Crystal; Space group; System; Theory; Remark; Result; measured
Pd4NiPt4; #139; -; PBEsol+DMFT; -; Sommerfeld constant 50.463 mJ/(mol K²); -
NbCrSi; P-62m; -; r2SCAN meta-GGA; -; "constant-volume heat capacity (Cv, 50 K) 9.0 J/(mol K); constant-volume heat capacity (Cv, 100 K) 31.5 J/(mol K); constant-volume heat capacity (Cv, 200 K) 56.1 J/(mol K); constant-volume heat capacity (Cv, 298 K) 65.1 J/(mol K); constant-volume heat capacity (Cv, 600 K) 72.3 J/(mol K); constant-volume heat capacity (Cv, 1000 K) 73.8 J/(mol K)"; -
HgGe3Si4As2; #164; -; self-consistent phonons (a learned potential corrected by r²SCAN+rVV10, on DFT's structure as the potential relaxed it when warm); -; "S_vib (300 K, SCPH, r2SCAN-corrected MLIP) 318 J/(mol K); vibrational contribution to the free energy at 300 K by SCPH with an interatomic potential corrected to the r2SCAN level -12.4 meV per atom; equilibrium volume at 300 K (SCPH, r2SCAN-corrected MLIP) 23.48 A^3/atom; anharmonicity measure σ at 300 K from SCPH with an r2SCAN+rVV10-corrected potential 0.18"; -
HfZrFeCo; #216; -; r2SCAN meta-GGA; -; "energy above the convex hull 53 meV per atom; E_coh per atom 5.59 eV per atom; Fermi-level density of states 0.45 per eV per atom; bare linear specific-heat coefficient γb 4.28 mJ/(mol K²); calculated density 9.97 g cm⁻³; heat of formation with spin-orbit effects included -0.235 eV per atom"; -
LaZn4; #139; -; r2SCAN meta-GGA; -; "energy above the convex hull 7 meV per atom; E_coh per atom 2.33 eV per atom; Fermi-level density of states 0.67 per eV per atom; bare linear specific-heat coefficient γb 7.85 mJ/(mol K²); calculated density 6.87 g cm⁻³"; -
BaMnN2; #64; -; r2SCAN meta-GGA; -; "energy above the convex hull 0.0 meV per atom; E_coh per atom 4.53 eV per atom; Fermi-level density of states 0.31 per eV per atom; bare linear specific-heat coefficient γb 2.96 mJ/(mol K²); calculated density 5.69 g cm⁻³"; -
Fe2Pt9Ga; #123; -; r2SCAN meta-GGA; -; "energy above the convex hull 6 meV per atom; E_coh per atom 5.63 eV per atom; Fermi-level density of states 0.69 per eV per atom; bare linear specific-heat coefficient γb 19.6 mJ/(mol K²); calculated density 18.18 g cm⁻³; heat of formation with spin-orbit effects included -0.329 eV per atom"; -
L12 uranium trialuminide (UAl3); -; -; r2SCAN meta-GGA; -; "energy above the convex hull 0.0 meV per atom; E_coh per atom 4.34 eV per atom; Fermi-level density of states 0.50 per eV per atom; bare linear specific-heat coefficient γb 4.68 mJ/(mol K²); calculated density 6.72 g cm⁻³; heat of formation with spin-orbit effects included -0.289 eV per atom"; Sommerfeld coefficient = 43.2 mJ/(mol K²), density = 6.8 g/cm³ (theoretical density), formation enthalpy = -0.296 eV/atom (298 K)
Sc6NbAl5; #71; -; r2SCAN meta-GGA; -; "energy above the convex hull 27 meV per atom; E_coh per atom 4.44 eV per atom; Fermi-level density of states 0.58 per eV per atom; bare linear specific-heat coefficient γb 16.3 mJ/(mol K²); calculated density 3.51 g cm⁻³"; -
Fe2Pd3Au3; #47; -; r2SCAN meta-GGA; -; "energy above the convex hull 34 meV per atom; E_coh per atom 4.08 eV per atom; Fermi-level density of states 0.37 per eV per atom; bare linear specific-heat coefficient γb 6.96 mJ/(mol K²); calculated density 13.79 g cm⁻³; heat of formation with spin-orbit effects included -0.104 eV per atom"; -
Ca2PdP3; #69; -; r2SCAN meta-GGA; -; "energy above the convex hull 115 meV per atom; E_coh per atom 4.03 eV per atom; Fermi-level density of states 0.33 per eV per atom; bare linear specific-heat coefficient γb 4.74 mJ/(mol K²); calculated density 3.89 g cm⁻³"; -
LaRuCo2; #160; (11-20) surface, 6.2-Å-thick slab; PBEsol+DMFT; -; Sommerfeld constant 95.32 mJ/(mol K²); -
TiCu3Al2; #194; -; r2SCAN meta-GGA; -; "energy above the convex hull 43 meV per atom; E_coh per atom 4.20 eV per atom; Fermi-level density of states 0.50 per eV per atom; bare linear specific-heat coefficient γb 7.14 mJ/(mol K²); calculated density 6.00 g cm⁻³"; -
MoCo; #123; -; PBEsol+DMFT; -; Sommerfeld constant 3.472 mJ/(mol K²); -
aluminum arsenite (AlAsO3); #148; -; r²SCAN+rVV10; -; "constant-volume heat capacity (Cv, 50 K) 7.0 J/(mol K); constant-volume heat capacity (Cv, 100 K) 25.0 J/(mol K); constant-volume heat capacity (Cv, 200 K) 62.0 J/(mol K); constant-volume heat capacity (Cv, 298 K) 85.5 J/(mol K); constant-volume heat capacity (Cv, 600 K) 112.0 J/(mol K); constant-volume heat capacity (Cv, 1000 K) 120.0 J/(mol K)"; -
Li4Nd3Ge4; Immm; -; r²SCAN, quasi-harmonic to first order, at constant pressure, with the electrons' part, if any; -; constant-pressure heat capacity Cp at 300 K computed with the r2SCAN functional 253 J/(mol K); -
Mn3FeAl4; #123; -; r2SCAN meta-GGA; -; "energy above the convex hull 14 meV per atom; E_coh per atom 3.88 eV per atom; Fermi-level density of states 0.49 per eV per atom; bare linear specific-heat coefficient γb 9.12 mJ/(mol K²); calculated density 5.01 g cm⁻³"; -
ZrTaO4; #14; -; r2SCAN meta-GGA; -; "energy above the convex hull 117 meV per atom; E_coh per atom 7.37 eV per atom; Fermi-level density of states 0.49 per eV per atom; bare linear specific-heat coefficient γb 6.90 mJ/(mol K²); calculated density 7.54 g cm⁻³; heat of formation with spin-orbit effects included -3.199 eV per atom"; -
HfAuZn; #189; -; r2SCAN meta-GGA; -; "energy above the convex hull 0.0 meV per atom; E_coh per atom 4.22 eV per atom; Fermi-level density of states 0.24 per eV per atom; bare linear specific-heat coefficient γb 1.68 mJ/(mol K²); calculated density 13.75 g cm⁻³; heat of formation with spin-orbit effects included -0.509 eV per atom"; -
Hf2Ti2N3; #44; -; PBEsol+DMFT; -; Sommerfeld constant 6.881 mJ/(mol K²); -
K4MnNp3Te8; #166; -; r²SCAN+rVV10; -; "E_coh per atom 3.87 eV per atom; Fermi-level density of states 0.15 per eV per atom; bare linear specific-heat coefficient γb 5.6 mJ/(mol K²); calculated density 5.72 g cm⁻³; heat of formation with spin-orbit effects included -1.218 eV per atom"; -
Ba2Mg4Ga3Al; #115; -; r2SCAN meta-GGA; -; "energy above the convex hull 79 meV per atom; E_coh per atom 2.57 eV per atom; Fermi-level density of states 0.56 per eV per atom; bare linear specific-heat coefficient γb 13.2 mJ/(mol K²); calculated density 3.83 g cm⁻³"; -
Ti2Cd2B3; P-3m1; -; r²SCAN+rVV10, quasi-harmonic to first order, at constant pressure, with the electrons' part, if any; -; constant-pressure heat capacity Cp at 300 K computed with the r2SCAN functional 130.2 J/(mol K); -
BaSrAg3; #63; -; r2SCAN meta-GGA; -; "energy above the convex hull 7 meV per atom; E_coh per atom 2.77 eV per atom; Fermi-level density of states 0.47 per eV per atom; bare linear specific-heat coefficient γb 5.55 mJ/(mol K²); calculated density 5.95 g cm⁻³"; -
PdBi; P63/mmc; -; Eliashberg theory (on r²SCAN's linear response, with PBEsol's spin-orbit correction); -; "Sommerfeld constant from r2SCAN with any spin-orbit coupling correction included 2.78 mJ/(mol K²); anisotropic Eliashberg Tc (r2SCAN, with any spin-orbit correction) 0.3 K; λ 0.44; r2SCAN-based isotropic Migdal–Eliashberg critical temperature corrected for spin-orbit interaction where applicable 0.3 K; clean-limit λL (r2SCAN, SOC-corrected where applicable) 39 nm; intrinsic coherence length ξ0 (r²SCAN, SOC-corrected where applicable) 2932 nm"; PdBi (α, P21): Sommerfeld coefficient = 4 mJ/(mol K²) (single crystal)
ScNiSn; #216; -; PET-OMAD-S (machine-learned potential); -; "lowest zone-center optical phonon frequency (negative if imaginary) 176.1 cm-1; isotropically averaged linear thermal expansion coefficient (TEC) at 300 K 12.84 ppm/K; thermodynamic Grüneisen parameter γth at 300 K 1.806; CP(T = 300 K) 72.63 J/(mol K); standard entropy at 298.15 K 103.59 J/(mol K)"; -
BaSrAs3; Cmmm; -; r²SCAN+rVV10; -; "energy above the convex hull 115 meV per atom; E_coh per atom 3.68 eV per atom; Fermi-level density of states 0.40 per eV per atom; bare linear specific-heat coefficient γb 4.70 mJ/(mol K²); calculated density 5.24 g cm⁻³"; -
Fe6In2Sn3Pb; #44; -; PBEsol+DMFT; not the ground state; Sommerfeld constant 434.3 mJ/(mol K²); -
ZrTi2Te4; C2/m; -; PBEsol+DMFT; -; Sommerfeld constant 18.109 mJ/(mol K²); -
Ni4Zn; #166; -; r2SCAN meta-GGA; -; "energy above the convex hull 75 meV per atom; E_coh per atom 4.04 eV per atom; Fermi-level density of states 1.00 per eV per atom; bare linear specific-heat coefficient γb 11.85 mJ/(mol K²); calculated density 9.09 g cm⁻³"; -
Sr2GdO4; #55; -; r2SCAN meta-GGA; -; "constant-volume heat capacity (Cv, 50 K) 30.1 J/(mol K); constant-volume heat capacity (Cv, 100 K) 78.4 J/(mol K); constant-volume heat capacity (Cv, 200 K) 133.0 J/(mol K); constant-volume heat capacity (Cv, 298 K) 153.3 J/(mol K); constant-volume heat capacity (Cv, 600 K) 168.7 J/(mol K); constant-volume heat capacity (Cv, 1000 K) 172.2 J/(mol K)"; -
a-Mo0.61Cu0.23Al0.16; -; -; r2SCAN meta-GGA; "a learned potential made the glass; some cells are partly ordered"; "vibrational entropy S_vib at 300 K 3.80 k_B per atom; zero-point energy (ZPE) 34.5 meV per atom"; -